Calculated properties

DFT-PBEsol run on Rb2Na3LiH6 (space group C2) finished: mh* (harmonic average over directions) = 1.260 m0, arithmetic mean of the Voigt and Reuss shear moduli = 12.96 GPa, VRH-averaged elastic modulus E = 31.49 GPa, largest normal-mode wavenumber at the simulation cell's Brillouin-zone center = 990.7 1/cm, Poisson's ratio (Voigt–Reuss–Hill average) = 0.214, speed of sound (longitudinal, polycrystalline) = 4.134 km s⁻¹
DFT-r2SCAN run on Mn2GaB2 (111) surface (space group Cmmm, No. 65) finished: specific surface energy = 1.71 J/m2
r²SCAN+rVV10 with HSE06 band edges run on ordered Mg0.5Cd0.5Te0.25Se0.75 (space group C2, No. 5), Se-on-Te antisite, optimal growth conditions for forming the defect (remark: Its formation energy is below zero at every Fermi level, so either the crystal takes up this defect in bulk, or a competing phase that would limit it isn't listed) finished: E_form at the VBM (q = +2) = 0.75 eV, E_form at the VBM (q = 0) = -0.23 eV
DFT-r2SCAN run on Ti2MoS4 (space group C2/m, No. 12) finished: ρ × λ (worst axis) = 195 ×10⁻¹⁶ Ω m²
DFT-r2SCAN run on calcium difluoride (CaF2) (space group Fm-3m, No. 225) finished: longitudinal sound velocity = 6.79 km s⁻¹, shear sound velocity = 3.71 km s⁻¹, Debye temperature = 514 K; vs experiment: longitudinal speed of sound 6.679 km/s (295.5 K, Hill average of single-crystal constants), transverse speed of sound 3.665 km/s (fluorite, 295.5 K, Hill average of single-crystal constants, pulse ultrasonic), Debye temperature 475 K (calorimetric, Debye fit to heat capacity data, heat capacity fit)
DFT-r2SCAN run on Rb2K3NaF6 (space group C2, No. 5) finished: density ρ = 2.979 g/cm3, average nearest-neighbor distance = 2.447 Å, length of lattice vector a = 6.188 Å, cell length b = 12.96 Å, lattice constant c = 6.186 Å, conventional unit cell angle β = 107.1 °
DFT-r2SCAN run on Ag(AsF6)F (space group Imma, No. 74) finished: mean-field estimate of the ordering temperature = 353 K, Weiss constant θ = -401 K, bandwidth of spin-wave excitations = 170 meV, fastest spin-wave speed = 96 km s⁻¹, lowest magnon propagation speed = 4.2 km s⁻¹
DFT-r2SCAN run on α-strontium metatantalate finished: stiffness matrix element C11 = 235 GPa, stiffness matrix element C12 = 50.4 GPa, stiffness matrix element C13 = 110 GPa, stiffness matrix element C22 = 346 GPa, stiffness matrix element C23 = 63.7 GPa, stiffness matrix element C33 = 215 GPa
r²SCAN+rVV10 run on C7H8O (space group P21, No. 4) finished: V/N = 8.8 Å3/atom; vs experiment: volume 9.56 Å³/atom (210 K, diffraction)
DFT-r2SCAN run on Nb2MoSn (space group P42/mmc) finished: free-carrier plasma frequency = 2.37 eV, RMS Fermi velocity = 2.85 ×10⁵ m/s, ρ·λ = 28.3 ×10⁻¹⁶ Ω m², ωp,min = 2.31 eV, ħω_p (max) = 2.49 eV, product of resistivity and electron mean free path along the most favourable axis = 26.0 ×10⁻¹⁶ Ω m²
r²SCAN+rVV10 run on rock-salt lanthanum monotelluride finished: Im ε_inter at ħω = 0.5 eV = 5.0, Im ε_inter at ħω = 0.75 eV = 2.3, Im ε_inter at ħω = 1 eV = 2.1, Im ε_inter at ħω = 1.25 eV = 2.7, Im ε_inter at ħω = 1.5 eV = 2.5, Im ε_inter at ħω = 2 eV = 4.1
DFT-r2SCAN run on CaMg3In9 (space group C2/m, No. 12) finished: spectral width of the hyperbolic regime = 0.00 eV, mean interband ε″ (800–2500 nm) = 74
DFT-r2SCAN run on quartz (silicon(IV) oxide) (space group P3221, No. 154), vacancy on the Si sublattice complexed with S on the O site (remark: S_O–v_Si(-4) may not be converged) finished: metastable trap level Et − Ev (3-/4-) = 5.65 eV
DFT-r2SCAN run on Mg3MnPd6 (space group P21/m) finished: formation energy from the elements = -0.58 eV atom⁻¹
DFT-HSE06 run on ordered ZnSn0.5Si0.5N2 (space group Pmn21, No. 31), vacancy on the Si sublattice finished: trap level Et − Ev (2+/1+) = 1.26 eV, trap depth Ec − Et (2+/1+) = 1.29 eV, trap level Et − Ev (1+/0) = 1.67 eV, donor ionization energy (1+/0) = 0.88 eV
HSEsol run on Pb3SnS2Se2 (space group Pmm2, No. 25), +0.5% [100] uniaxial strain finished: computed bandgap = 0.30 eV
r²SCAN+rVV10 run on RbBiO3 (space group R-3) finished: computed bandgap = 1.70 eV
DFT-r2SCAN run on Y3CoCu (space group C2/m) finished: B0 = 49 GPa
DFT-HSE06 run on SrNiGeSi2 (space group I4mm, No. 107) finished: computed bandgap = 0.00 eV
DFT-PBEsol run on BaSrCa2P2O (space group I4mm), -0.5% uniaxial strain along [001] finished: energy relative to the unstrained structure = 0.166 meV per atom, longitudinal stress in uniaxial tension (+) or compression (−) = -0.449 GPa
DFT (LDA) run on ordered CdS0.5Te0.5 (space group R-3m, No. 166), P = 2 GPa finished: N(E) within ~0.2 eV of EF = 0.252 states/eV per atom, average Fermi velocity = 5.902 10⁵ m/s
DFT-r2SCAN run on gunningite (ZnSO4·H2O) finished: S a-axis RMS displacement at 298 K = 0.074 Å, rms vibrational amplitude of S in the b direction at 298 K = 0.083 Å, u_rms of S along c at 298 K = 0.083 Å, O a-axis RMS displacement at 298 K = 0.095 Å, rms vibrational amplitude of O in the b direction at 298 K = 0.115 Å, u_rms of O along c at 298 K = 0.114 Å
r²SCAN+U run on ScWO4 (space group Cmmm) finished: magnetic moment = 0.00 μB per atom
PET-OMat-S (machine-learned potential) run on W3Ni (space group Pm-3n, No. 223) finished: arithmetic mean of the Voigt and Reuss shear moduli = 113.9 GPa, VRH-averaged elastic modulus E = 300.5 GPa, stiffness matrix element C11 = 545.8 GPa, stiffness matrix element C12 = 142.3 GPa, stiffness matrix element C44 = 76.19 GPa, Poisson's ratio (Voigt–Reuss–Hill average) = 0.319
r²SCAN+rVV10 run on Na3NdEr2Se6 (space group C2/m, No. 12) finished: electron density-of-states effective mass = 1.3 m0, effective density of states for electrons at room temperature = 3.7e+19 cm⁻³, energy difference between the first and second conduction bands = 0.36 eV, hole effective mass mp* = 0.81 m0, valence-band density-of-states effective mass = 1.5 m0, effective density of states at the valence band edge at room temperature = 4.5e+19 cm⁻³
mBEEF run on Rb2KAlF6 (space group P-3m1) finished: V/N = 21.0 Å3/atom
DFT-r2SCAN run on Rh2HfAl (space group P4/mmm, No. 123) finished: EFG Vzz (Al) = -1.00 ×10²¹ V/m², quadrupole asymmetry parameter for aluminum = 0.00, unsigned quadrupole coupling constant (QCC) of Al = 3.53 MHz, frequency of the uppermost Al NQR line = 1.06 MHz
DFT-r2SCAN run on scandium sesquitelluride (Sc2Te3) (space group C2/c, No. 15) finished: V/N = 30.3 Å3/atom; vs experiment: Sc2Te3 (Fddd): volume 29.41 Å³/atom (298 K, diffraction)
DFT-r2SCAN run on Mg3RhIn3 (space group C2/m, No. 12) finished: bare conduction-electron plasma energy Ep = 4.62 eV, lowest of the three principal unscreened plasma energies = 3.60 eV, lowest plasmon energy = 12.06 eV, plasmonic quality factor −ε1/ε2 at 633 nm = 0.44, opaque-surface solar absorptance α_sol = 30 %, visible transmittance T_vis at a film thickness of 10 nm = 17 %
DFT-r2SCAN run on Ti3Ni5 (110) surface (space group P4/mmm, No. 123), slab thickness = 8.7 Å finished: N(E) within ~0.2 eV of EF = 0.764 states/eV per atom
DFT-r2SCAN run on Cu2ZnGaS4 (space group I-42m, No. 121) finished: shear modulus = 31.0 GPa, elastic modulus (E) = 82.8 GPa, negative ratio of transverse to axial strain = 0.34, density ρ = 4.38 g/cm3, bulk modulus = 84.0 GPa, universal anisotropy index A^U = 0.96
DFT-r2SCAN run on Ca3Cu2Sb3 (space group Cmcm, No. 63) finished: number of electrons in occupied 3d states per Cu atom = 9.8, Cu 3d-band center vs. EF (occupied states) = -3.18 eV, number of electrons in occupied 5s states per Sb atom = 1.8, Sb 5s-band center vs. EF (occupied states) = -9.55 eV, number of electrons in occupied 5p states per Sb atom = 4.5, Sb 5p-band center vs. EF (occupied states) = -2.73 eV